Ga4Mn in #229 was studied in r²SCAN+D4 (remark: in its own antiferromagnetic order), where its net magnetic moment μ equals 0.00 μB per atom.
Within HSE06+D3, InSm2H2 in #139 (remark: 4f moments left out) is found to have a net magnetic moment μ of 0.00 μB per atom.
Within r²SCAN, Cu2PbTl3F9 in #12 is found to have a net magnetic moment μ of 0.00 μB per atom.
Y4Mg3Fe2 in P2/m was studied in r²SCAN, where its net magnetic moment μ equals 0.33 μB per atom.
Within r²SCAN, MgZn2-type Ru2Tm (remark: 4f moments left out) is found to have a net magnetic moment μ of 0.00 μB per atom.
Within r²SCAN+rVV10, Mo5S2Se6Te2 in P3m1 (on the lattice of Hf5S2Se6Te2) is found to have a net magnetic moment μ of 0.67 μB per atom.
RhAl4F15 in #148 was studied in r²SCAN, where its net magnetic moment μ equals 0.00 μB per atom.
Within r²SCAN, Al4GaRu4Ge in #51 is found to have a net magnetic moment μ of 0.00 μB per atom.
TiSc2O5 in #12 was studied in r²SCAN+U, where its net magnetic moment μ equals 0.00 μB per atom.
FeCo2Ge in P4/mmm was studied in TM, where its net magnetic moment μ equals 1.36 μB per atom. In the lab, FeCo2Ge (full-Heusler, Fm-3m) shows a saturation moment per atom of 1.425 μB.
Hf7B10N2 in P-6m2 was studied in PBEsol, where its net magnetic moment μ equals 0.00 μB per atom.
Within r²SCAN+rVV10, GdLiRb2I6 in #225 is found to have a net magnetic moment μ of 0.70 μB per atom.